Measurements on Sc2Se3 (Fddd) find a band gap of 2.13 eV. Sc2Se3 (Immm) was studied in HSE, where its calculated E_g^dir equals 2.17 eV and its calculated E_gap with SO coupling equals 1.35 eV.
A (10-17) slab of rhombohedral Mg₂SeS (R-3m) (a half-occupied layer of Se termination above Mg) was studied in r²SCAN, where its surface energy equals 0.6 J/m2.
A (100) slab of tetragonal GdCoSi₃ (I4mm) (slab thickness = 8.1 Å) was studied in GGA-PBEsol, where its net spin moment equals 1.4 Bohr magnetons per atom.
Within r²SCAN, HfTiMn (Amm2) is found to have a DOS(E_F) of 0.99 per eV per atom.
A Si substitutional on Ge (Si_Ge) (site 4 of 4) in triclinic Gd₂Ge₂O₇ (P1) (1 of 8 replaced) was studied in MACE-MPA-0 (machine-learned potential), where its substitutional energy equals -3.4 eV.
trigonal AuCuZn (P3m1) was studied in HSE, where its density of states within about 0.2 eV of the Fermi energy equals 0.243 states/eV per atom and its average Fermi velocity equals 12.78 10⁵ m/s.
NiPd2As2 (Ibam) was studied in r²SCAN, where its V_zz at the Ni nucleus equals -3.69 ×10²¹ V/m², its EFG asymmetry (Ni) equals 0.52, its absolute value of the nuclear quadrupole coupling constant of nickel equals 14.5 MHz, its max. NQR freq. (Ni) equals 7.55 MHz, its V_zz at the As nucleus equals -3.96 ×10²¹ V/m² and its EFG asymmetry (As) equals 0.40.
orthorhombic CoTaMo₄ (Cmmm) was studied in AM05, where its net spin moment equals 0.3 Bohr magnetons per atom.
Within r2SCAN + spin-orbit coupling, conduction electrons in hexagonal InAl₃Te₄ (P6₃mc) (remark: The undoped crystal's own electrons and holes change the coefficient by 10 μV/K or more up to 10¹⁸ per cm³ at 900 K, and the second set's often at heavier doping and lower temperature too. Those values hang on the gap, and on giving electrons and holes the same relaxation time. r2SCAN usually makes a gap too narrow. HSE06 gives these bands a gap of 1.27 eV) is found to have a 900 K Seebeck coefficient when doped to 1e+18 carriers per cubic centimeter of -624 μV/K, a 900 K Seebeck coefficient when doped to 1e+19 carriers per cubic centimeter of -496 μV/K, a 900 K Seebeck coefficient when doped to 1e+20 carriers per cubic centimeter of -302 μV/K and a 900 K Seebeck coefficient when doped to 1e+21 carriers per cubic centimeter of -126 μV/K.
A (010) slab of orthorhombic BeCdSe₂ (Pmc2₁) (slab thickness = 7.0 Å) was studied in HSE, where its calculated band gap equals 2.8 eV.
Within r²SCAN, trigonal Ir₂In₃ (P-3m1) is found to have a DOS at the Fermi level (SOC included) of 0.63 per eV per atom.
Within r²SCAN, Y2IrZn (Amm2) is found to have an Y 4d projected DOS at the Fermi level (states/eV per Y atom) of 0.86, an Ir 5d projected DOS at the Fermi level (states/eV per Ir atom) of 0.22 and a Zn 3d projected DOS at the Fermi level (states/eV per Zn atom) of 0.013.
Within r²SCAN, monoclinic Ba₃Au₂Zn₄ (C2/m) is found to have a G-modulus of 10.7 GPa, a Young's modulus E of 29.4 GPa, a ν of 0.37, a volumetric mass density of 7.04 g/cc, a modulus of hydrostatic compression of 37.1 GPa and a universal elastic anisotropy index of 0.28.
Conduction electrons in monoclinic Be₂Ge₂As₃P (C2) was studied in HSE06 + spin-orbit coupling, where its maximum power factor divided by relaxation time at 300 K equals 7.1 ×10¹⁰ W/(m K² s), its maximum power factor divided by relaxation time at 600 K equals 32 ×10¹⁰ W/(m K² s) and its maximum power factor divided by relaxation time at 900 K equals 72 ×10¹⁰ W/(m K² s).
Within r2SCAN+rVV10, trigonal SnPbGe₂Te₆ (P312) (biaxially strained by +0.5% in the (0001) plane) is found to have a density of states within about 0.2 eV of the Fermi energy of 0.278 states/eV per atom, a strain energy per atom of 0.354 meV per atom and an average in-plane normal stress (+ tensile, − compressive) of 0.361 GPa.
Within HSEsol, orthorhombic Ag₂FeSnS₄ (Fmm2) is found to have a maximum spin magnetic moment on a single atom of 3.418 μB.
trigonal Y₂Pt₃PdSi₂ (P3m1) was studied in rev-vdW-DF2, where its density of states within about 0.2 eV of the Fermi energy equals 0.440 states/eV per atom.
Within GGA-PBEsol, trigonal MgCdSSe (P3m1) (at a pressure of 3 GPa) is found to have a volume change of -4.810 %.
Within r²SCAN, tetragonal ZrTi₄Co (P4/mmm) is found to have a formation enthalpy of -0.1 eV atom⁻¹.
When NbF5 (C2/m) is measured, a = 9.486, b = 14.297, c = 4.989 Å (single crystal, 100 K, single-crystal XRD, on the paper's own axes). monoclinic NbF₅ (C2/m) was studied in DFT-LDA, where its cell parameter a equals 9.241 Å, its b equals 13.988 Å, its c lattice constant equals 4.801 Å and its unit-cell angle β equals 98.69 degrees.
Within RPA@r2SCAN, tetragonal AgAu₂In (P4/mmm) (remark: doubtful: the cell and its end members may not have kept one structure) is found to have a formation energy referenced to the Pm-3m phases of Ag₃In and Au₃In of -44.36 meV per atom.
Experimentally, BaTi4O9 (Pmmn) has a band gap of 3.7 eV. BaTi4O9 (Pmmn) was studied in GW (G0W0 from r2SCAN), where its calculated E_g^dir equals 4.90 eV, its VBM quasiparticle weight Z equals 0.73, its spectral weight of the quasiparticle peak at the CBM equals 0.74, its calculated E_gap with SO coupling equals 4.67 eV and its calculated direct gap E_g,dir with spin-orbit coupling included equals 4.90 eV.
trigonal CsAgHfF₆ (P312) (+6.75% [1-100]/[11-20] shear strain) was studied in GGA-PBEsol, where its lowest zone-center optical phonon frequency (negative if imaginary) equals 29.11 cm-1.
KMgNiCl6 (C2) was studied in r2SCAN+U+rVV10, where its spacing between the uppermost valence band and the next one of like spin equals 0.13 eV.